DFT results

compound, symmetry, system, method, mean atomic volume [Å3/atom], lab value
ordered Cd0.2Zn0.8Te, "R-3m, #166", -, PBEsol, 23.5, -
Pb3SrO4, "Pm, #6", -, rVV10, 18.7, -
alpha-VBiPb2O6, -, -, r2SCAN+rVV10, 16.0, VBiPb2O6 (Pc): volume 16.36 Å³/atom (diffraction)
Ga2GeTe, "I-42d, #122", +1% isotropic strain within the (001) plane, r²SCAN, 26.8, -
Rb2RhI2Br4, Fmmm, -, r2SCAN+rVV10, 32.6, -
SnSr6O8, "Fm-3m, #225", -, MACE-MPA-0 (machine-learned potential), 17.8, -
Hf2Se5, "Pmm2, #25", -, r2SCAN+rVV10, 26.0, -
Ga2FeO4, "Imma, #74", -, r2SCAN+U, 10.4, -
Hf2ScB6, "P6/mmm, #191", -, r2SCAN-L, 9.9, -
Mo6WTa5, "Immm, #71", -, r²SCAN, 16.5, -
Al2CuRh2, "P3m1, #156", -, LDA, 14.4, -
Ta4Pd, I4/m, -, HISS, 17.4, -